formula, symmetry, system, method, remark, result, expt.
TiSi2C3, #119, -, DFT-LDA, -, cell volume per atom 11 Å³ per atom, -
Ni3Tl, #139, -, r²SCAN+rVV10, the magnetic order is undecided, maximum on-site magnetic moment 0.79 μ_B; magnetisation μ0M 0.00 T; magnitude of the spin polarization at the Fermi level 0.0 %; energetic preference for ferromagnetism over the lowest-lying alternative ordering -3 meV per magnetic atom, -
GaSe, P-6m2, "sheet, 3 layers", PBE+D3(BJ), -, cleaving energy 0.3 J m⁻², -
BaPdSe2, #122, -, DFT (PBE), -, crystallographic density Dx 6.33 g/cm³; signed distance to the hull of all other phases (positive above) 132 meV/atom; E_coh 3.79 eV atom⁻¹; electronic DOS g(EF) 0.12 per eV per atom, -
Ba2HgTeO6, #148, -, HSE06 hybrid DFT, -, calculated Eg (direct) 1.70 eV, -
WS2, P63/mmc, -, HSE06+D3, -, ΔEf -0.9 eV atom⁻¹, formation enthalpy = -0.89619 eV/atom (298 K)
WMoC, #156, -, r2SCAN meta-GGA, -, ΔEf 0.0 eV atom⁻¹, -
Ni3CuIn2, #187, -, MACE-MPA-0 (machine-learned potential), -, lowest ω_opt(Γ) (< 0 if imaginary) 47.79 cm⁻¹, -
D022 VAl3, I4/mmm, -, DFT (PBEsol), -, lowest ω_opt(Γ) (< 0 if imaginary) 221.0 cm⁻¹, -
KSnP, #186, -, HSE06 hybrid DFT, -, calculated lowest direct band-gap energy E_dir 1.660 eV, -
murdochite-type Ni6MnO8, -, -, "PBEsol+DMFT at 600 K, paramagnetic", -, maximum instantaneous local moment along a single axis (DMFT) 3.12 μ_B; largest long-lived local moment along one axis in paramagnetic DMFT 3.0 μ_B; DMFT band gap in the paramagnetic phase 3.1 eV, -
ScCl2, P-3m1, -, r²SCAN+rVV10, -, ΔEf -2.2 eV atom⁻¹, -
Li4Si, P-3m1, -, r2SCAN meta-GGA, -, ΔEf 0.0 eV atom⁻¹, -
Cd3PbF8, #221, -, DFT (PBEsol), -, cell volume per atom 14 Å³ per atom, -
Ca2MgPd2, #12, -, r2SCAN meta-GGA, -, crystallographic density Dx 4.48 g/cm³; E_coh 3.28 eV atom⁻¹; electronic DOS g(EF) 0.45 per eV per atom, -
AcThB2C2, #10, -, r2SCAN meta-GGA, -, cell volume per atom 17 Å³ per atom, -
NiAs-type CoS, P63/mmc, -, r2SCAN meta-GGA, -, calculated Eg 0.0 eV, -
hexagonal La2O3, P-3m1, -, DFT (PBEsol), doubtful, reciprocal of the direction-averaged inverse hole effective mass 1.618 m₀, -
half-Heusler lithium zinc arsenide, -, -, DFT-LDA, -, cell volume per atom 16 Å³ per atom, -
Cr2RhIr, P63/mmc, kelvin: 600, PBEsol+DMFT at 600 K, -, magnetic-ion share of the DMFT DOS at the gap edge where that share is smaller (0 if gapless or if a wide band sets the gap) 0.0 %, -
RaNi2As2, I4/mmm, -, "r²SCAN, for the best-conducting or the mean polarisation", -, energy ħω_pl of the lowest plasma resonance (highest-conductivity or mean polarisation) 11.27 eV, -
K2NiPt2Te4, Fmmm, -, r²SCAN+rVV10, -, "electron DOS mass 0.76 m₀; electron effective mass in the lightest direction 0.34 m₀; m*e along the heaviest axis 0.68 m₀; energy of the next band above the CBM at the same k-point, relative to the CBM 1.10 eV; hole density-of-states effective mass 0.98 m₀; effective hole mass mh* along the direction of smallest mass 0.41 m₀", -
Cd, Fm-3m, at 8 GPa, DFT (PBE), -, incompressibility 85 GPa, Cd (P63/mmc) at ambient pressure: bulk modulus = 46.7 GPa (300 K)
Ni3Fe2Te2O12, #146, -, r2SCAN meta-GGA, -, EFM − E_min (minimum over collinear and non-collinear orders) 86 meV per magnetic atom, -
In3GaSe3S, #156, -, DFT (PBE), -, average electron effective mass 0.09 m₀, -
TaSI3, #13, -, r²SCAN+rVV10, -, cell volume per atom 34 Å³ per atom, -
LaCdFe2O6, #26, -, r²SCAN+U, -, ΔEf -2.1 eV atom⁻¹, -
rock-salt PbTe, Fm-3m, -, DFT (PBEsol), -, cell volume per atom 33 Å³ per atom, "volume = 33.61 Å³/atom (298 K, diffraction)"
Na2PdBr6, #162, -, rev-vdW-DF2, -, crystallographic density Dx 3.88 g/cm³, -
LaCuOS (lanthanum copper oxysulfide), #129, -, r²SCAN+rVV10, -, minimum optical vibrational frequency 67 cm⁻¹; wavenumber of the highest vibrational mode at the Brillouin zone center with TO–LO splitting 566 cm⁻¹; total hyperbolic bandwidth 253 cm⁻¹, -
cristobalite-like germanium diselenide, #122, -, DFT (PBE), -, average electron effective mass 0.80 m₀, -
Sb2SeS2, R3m, -, r²SCAN+rVV10, -, "electron DOS mass 0.31 m₀; electron effective mass in the lightest direction 0.23 m₀; m*e along the heaviest axis 0.76 m₀; energy of the next band above the CBM at the same k-point, relative to the CBM 0.83 eV; hole density-of-states effective mass 0.62 m₀; effective hole mass mh* along the direction of smallest mass 0.45 m₀", -